Benchmark for Cu2Sb (P4/nmm)

Heat capacity at 300 K: calculated: DFT-PBEsol 75.42 J/(K mol Cu2Sb); PET-OMAD-S (machine-learned potential) 75.75 J/(K mol Cu2Sb) | measured: 76.8 J/(mol K) (heat capacity, 290 to 373 K, mean over 17-100 C); 18.35 cal/(mol K) (heat capacity); 76.6 J/(mol K) (heat capacity, 298 K)
Lattice constant a: calculated: DFT-HSE06 4 Å; DFT (LDA) 3.923 Å; LAK 4.081 Å; r²SCAN+rVV10 3.975 Å; revPBE 4.069 Å; DFT-PBE 4.033 Å; PBE+D3 3.944 Å; PBE0 3.997 Å; DFT-PBEsol 3.957 Å; DFT-r2SCAN 4.001 Å; HSEsol 3.951 Å; r²SCAN+D4 3.974 Å; OFR2 3.967 Å; B3LYP 4.107 Å | measured: 3.99 Å (Cu2Sb type)
Band gap: calculated: r²SCAN+SOC 0.00 eV; MS2 0.00 eV; DFT-PBE 0.00 eV; DFT-r2SCAN 0.00 eV; DFT-PBEsol 0.00 eV; PBE+D3(BJ) 0.00 eV; vdW-DF2 0.00 eV; LAK 0.00 eV; DFT (LDA) 0.00 eV; optB88-vdW 0.00 eV; revPBE 0.00 eV; PW91 0.00 eV; vdW-DF-cx 0.00 eV; DFT-HSE06 0.00 eV | measured: 0 eV (a metal, no gap)
Formation energy: calculated: DFT (LDA) 0.016 eV/atom; PET-MAD-S 1.6 (machine-learned potential) 0.036 eV/atom; r²SCAN+rVV10 0.023 eV/atom; PBE+D3 0.017 eV/atom; DFT-PBEsol -0.002 eV/atom; PET-OMat (a learned potential that was trained on PBE), at its own relaxed structure and not DFT's 0.006 eV/atom; LAK 0.042 eV/atom; PBE0 -0.05 eV/atom; revPBE+D3 0.016 eV/atom; r²SCAN+D4 0.03 eV/atom; r²SCAN, corrected for spin-orbit coupling 0.034 eV/atom; DFT-PBE 0.022 eV/atom; DFT-HSE06 -0.05 eV/atom; MACE-MPA-0 (a learned potential that was trained on PBE), at its own relaxed structure and not DFT's 0.016 eV/atom | measured: -12.6 kJ/mol, or -0.0435 eV/atom (formation enthalpy, γ); -2.75 kcal/mol, or -0.0398 eV/atom (formation enthalpy); -12 kJ/mol, or -0.04 eV/atom (formation enthalpy, thermochemical compilation)
Entropy at 300 K: calculated: DFT-PBEsol 118.1 J/(K mol Cu2Sb); PET-OMAD-S (machine-learned potential) 120.4 J/(K mol Cu2Sb) | measured: 126.4 J/(mol K) (standard entropy, 298 K)
Superconducting temperature: calculated: PBEsol+SOC 0 K; DFT-r2SCAN 0 K; anisotropic Eliashberg theory in PBEsol 0 K; isotropic Eliashberg theory in PBEsol 0 K | measured: 0.085 K (roughly)